crystal; symmetry; case; experimental value; method; volume [Å³/atom]
delafossite AgInO2; R-3m; -; volume = 14.63 Å³/atom (diffraction); PBE; 15
YScNiAl2; C2/m, no. 12; -; -; r²SCAN; 20
BAlNP; Pmm2, no. 25; -; -; optB88-vdW; 11
perovskite BaUS3; -; -; volume = 27.70 Å³/atom (100 K, diffraction); r2SCAN+rVV10; 28
TiRe; Pm-3m, no. 221; -; volume = 14.95 Å³/atom (diffraction); r²SCAN; 15
YOF; I-4m2, no. 119; -; YOF (R-3m): volume = 13.10 Å³/atom (diffraction); r²SCAN; 18
Co2(PO4)(OH); Pnnm, no. 58; -; -; r2SCAN+U; 11
Cd2B5O9At·H2O; P1, no. 1; -; -; r²SCAN; 11
Ta3Se2; I4/mmm; -; -; vdW-DF3-opt2; 19
CsBiTe4; P4/nbm, no. 125; -; -; r2SCAN+rVV10; 38
LiBe3GaS5; P1, no. 1; -; -; r²SCAN; 16
Y2SnSbTe2; P-4m2, no. 115; -; -; r²SCAN; 28
NbC2; P6/mmm, no. 191; -; -; r2SCAN+D3(BJ); 9
gray tin (Sn); -; uniaxial strain ε = -1% along [111]; unstrained Sn (Fd-3m): volume = 34.19 Å³/atom (diffraction); GFN1-xTB (tight binding); 34
Cs3RbCr2O8; P-3m1, no. 164; -; -; r²SCAN; 21
GaAlGeO5; Cc, no. 9; -; -; r²SCAN; 9
rock-salt CsCl; Fm-3m; -; volume = 43.24 Å³/atom (diffraction); PET-OMAD-S (machine-learned potential); 41
Sr2ZnSb2; Ibam, no. 72; -; -; r2SCAN+rVV10; 31
AsTe3; C2, no. 5; -; -; r2SCAN+rVV10; 30
ZnAl2S4; Fd-3m, no. 227; -; volume = 17.88 Å³/atom (diffraction); HSEsol; 18
Rb2ZnGeSe4; I-4, no. 82; -; -; r²SCAN; 30
Mn3AuZn2; Cmmm, no. 65; -; -; PBEsol; 14
CsK3Pd2H4; P4/mmm; -; -; r²SCAN; 23
HfZr2NbN4; P-6m2; -; -; r²SCAN; 12
KGdCuI5; C2/c, no. 15; -; -; r²SCAN; 42
wurtzite CdTe; P6_3mc, no. 186; P = 1 GPa; CdTe (F-43m) at ambient pressure: volume = 34.01 Å³/atom (diffraction); Stillinger-Weber (force field); 33
GdRuZn2; Fm-3m, no. 225; -; -; r²SCAN; 17
Li2MgRuH6; P-31m, no. 162; -; -; r²SCAN; 10
4H-Ag; P63/mmc; -; volume = 18.04 Å³/atom (diffraction); PBEsol; 17
ThTe2I2; C2/m, no. 12; -; volume = 39.44 Å³/atom (diffraction); r2SCAN+D4; 41
K2LuZn3Ge3; P3m1, no. 156; -; -; PBEsol; 24
VNbC; I-4m2, no. 119; -; -; r²SCAN; 13